DFT results

Tl₂SeCl₄ (#123)
functional: r2SCAN+rVV10
mean atomic volume: 30.3 Å³/atom

RhPtSi₂ (#11)
functional: r²SCAN
mean atomic volume: 14.4 Å³/atom

rock-salt LaP (Fm-3m), -1.5% uniaxial strain along [001]
functional: MACE-MPA-0 (machine-learned potential)
mean atomic volume: 27.5 Å³/atom
measured: unstrained LaP (Fm-3m): volume = 27.18 Å³/atom (diffraction)

Hg₉O₈F₂ (#2), non-spin-polarized
functional: r2SCAN+D4
mean atomic volume: 16.7 Å³/atom

HfRuNiSi₂ (#119)
functional: PET-OMat-S (machine-learned potential)
mean atomic volume: 14.5 Å³/atom

zinc-blende CdS (F-43m)
functional: GGA-PBEsol
mean atomic volume: 24.8 Å³/atom
measured: volume = 24.81 Å³/atom (diffraction)

zinc-blende AlP (#216), biaxial ε∥ = -1.2%, (001) plane
functional: r²SCAN
mean atomic volume: 20.2 Å³/atom

CaZn₂As₂ (#164)
functional: GGA-PBEsol
mean atomic volume: 20.4 Å³/atom
measured: volume = 21.03 Å³/atom (diffraction)

ordered PtTe₀.₂₅S₀.₇₅ (#121)
functional: GGA-PBEsol
mean atomic volume: 20.2 Å³/atom

CaNiGa₂ (#63)
functional: GGA-PBE
mean atomic volume: 18.4 Å³/atom
measured: volume = 18.29 Å³/atom (293 K, diffraction)

LiReO₄ (#13)
functional: r²SCAN
mean atomic volume: 11.0 Å³/atom
measured: LiReO4 (P-1): volume = 14.47 Å³/atom (diffraction)

L12 AuPd₃ (#221)
functional: PET-OMAD-S (machine-learned potential)
mean atomic volume: 15.1 Å³/atom

zinc-blende ZnSe (F-43m), -1.6% uniaxial strain along [001]
functional: rev-vdW-DF2
mean atomic volume: 23.4 Å³/atom
measured: unstrained ZnSe (F-43m): volume = 22.76 Å³/atom (diffraction)

Ba₂HfSi₂O₈ (#100)
functional: r²SCAN
mean atomic volume: 15.2 Å³/atom

Ba₅O₄(O₂) (#107)
functional: r²SCAN
mean atomic volume: 20.5 Å³/atom

CsCl-type LiAg, biaxial ε∥ = -1%, (110) plane
functional: r²SCAN
mean atomic volume: 15.3 Å³/atom
measured: unstrained LiAg (Pm-3m): volume = 15.90 Å³/atom (diffraction)

RhPdIn2 (P4/mmm)
functional: r²SCAN
mean atomic volume: 16.9 Å³/atom

fluorite CaF₂
functional: PET-OMat-S (machine-learned potential)
mean atomic volume: 14.0 Å³/atom
measured: volume = 13.59 Å³/atom (diffraction)

CsRbAu₂I₆ (#8)
functional: HSEsol
mean atomic volume: 40.8 Å³/atom

KSnSb (#186)
functional: r²SCAN
mean atomic volume: 36.8 Å³/atom
measured: volume = 35.89 Å³/atom (diffraction)

SiO2 (I41/amd)
functional: GGA-PBEsol
mean atomic volume: 8.7 Å³/atom
measured: SiO2 (P3221): volume = 12.55 Å³/atom (diffraction)

gamma TiAl
functional: PET-OMat-S (machine-learned potential)
mean atomic volume: 16.2 Å³/atom

WMn₂B₂ (#65)
functional: r²SCAN
mean atomic volume: 9.8 Å³/atom

KNaO (#129)
functional: r2SCAN+rVV10
mean atomic volume: 15.9 Å³/atom

Y₂SnBr₂ (#164), non-spin-polarized
functional: r²SCAN
mean atomic volume: 32.4 Å³/atom

Nb₂MoN₃ (#187)
functional: PET-MAD-S 1.6 (machine-learned potential)
mean atomic volume: 10.6 Å³/atom

TiW₃Al₂C₂ (#156)
functional: r²SCAN
mean atomic volume: 13.2 Å³/atom

rock-salt TiN, uniaxial strain ∥ [110]: -2.4%
functional: GGA-PBE
mean atomic volume: 9.5 Å³/atom
measured: unstrained TiN (Fm-3m): volume = 9.51 Å³/atom (diffraction)

Sr₃Co₃O₈ (#147)
functional: r2SCAN+U
mean atomic volume: 13.5 Å³/atom

HfTi2C3 (P-3m1)
functional: PET-OMat-S (machine-learned potential)
mean atomic volume: 11.0 Å³/atom

LiScTe₂ (#156)
functional: r2SCAN+rVV10
mean atomic volume: 28.1 Å³/atom

Zr2As3Se (P4mm)
functional: r2SCAN+rVV10
mean atomic volume: 19.3 Å³/atom